Computed values

AlCuRhTi (space group F-43m); DFT-r2SCAN; elastic constant (C11): 220 GPa; elastic constant (C12): 158 GPa; elastic constant (C44): 94.7 GPa
ZrNBr (space group R-3m), vacancy on the nitrogen sublattice (V_N); r2SCAN+rVV10 with HSE06 band edges (remark: further charges may be stable); emission width at 300 K (electron capture at charge +2): 0.39 eV
amorphous Si37Ta33Hf30 oxide; r2SCAN+rVV10 (remark: a learned potential made the glass); density: 5.935 g/cm³; Young's modulus: 84.100 GPa; mean coordination of the cations: 5.000; mean bond length: 1.893 Å; formation energy: -3.161 eV/atom
GePb2Si2C4Sn (space group P1), -0.5% uniaxial strain along [001]; DFT-HSE06; lowest optical phonon at the zone centre (negative if imaginary): 91.89 cm⁻¹
NbN (space group Fm-3m); rev-vdW-DF2; elastic constant C33: 706 GPa; elastic constant C44: 73.9 GPa; elastic constant C66: 73.9 GPa [expt.: C44 117 GPa (295 K, neutron scattering)]
amorphous ZrO2, Se on O's site; DFT-HSE06 (remark: this method missed its lab check; a learned potential made the glass; only 3 of 6 sites gave a value); standard deviation over sites of the vertical level above valence band (charge -1 to 0): 0.58 eV
Ir4LaSrGe4 (space group P4/mmm); DFT-r2SCAN; volume: 19 Å³ per atom
Fd-3m LiZn(111) on P-3m1 La2O3(01-11); r2SCAN+rVV10 with HSE06 band edges (remark: this method failed a lab check: a barrier's change between two metals on one substrate); electron barrier: 1.40 eV; hole barrier: 3.87 eV
Rb2TeAt6 (space group I4/m), (101) slab, 20.2-Å-thick slab; DFT-HSE06; mean distance to the nearest neighbour: 3.225 Å; distance between the film's outermost nuclei: 17.82 Å; shortest distance between two atoms: 3.028 Å
Cu2SiSTeSe (space group P21); DFT-HSE06; calculated band gap: 1.5 eV
Sr2V3O9 (space group Cc); r2SCAN+U; net magnetic moment: 0.0 μB per atom
CaBa2Te3 (space group P-3m1), interstitial calcium (Ca_i), in the growth regime where the defect forms most readily; r2SCAN+rVV10 with HSE06 band edges; formation energy with Fermi level in mid gap: 0.27 eV
CsRbPdC2 (space group P3m1); DFT-r2SCAN; bulk modulus: 33 GPa
Bi2O3 (space group Pbcn), (010) slab, 7.8-Å-thick slab; HISS (remark: doubtful: it includes the strain energy of another functional's geometry); surface energy: 0.2 J/m²
CrFe12Ge3 (space group Pm-3m); DFT-r2SCAN; states at the Fermi level per eV per atom of its element (Cr 3d): 0.91; states at the Fermi level per eV per atom of its element (Fe 3d): 0.88; states at the Fermi level per eV per atom of its element (Ge 4s): 0.037; states at the Fermi level per eV per atom of its element (Ge 4p): 0.29
IrSb3S6 (space group P2_1/m), at a temperature of 300 K; r2SCAN+rVV10; median free path (heat carriers): 15 nm; median speed (heat carriers): 1.7 km/s; median lifetime (heat carriers): 7.3 ps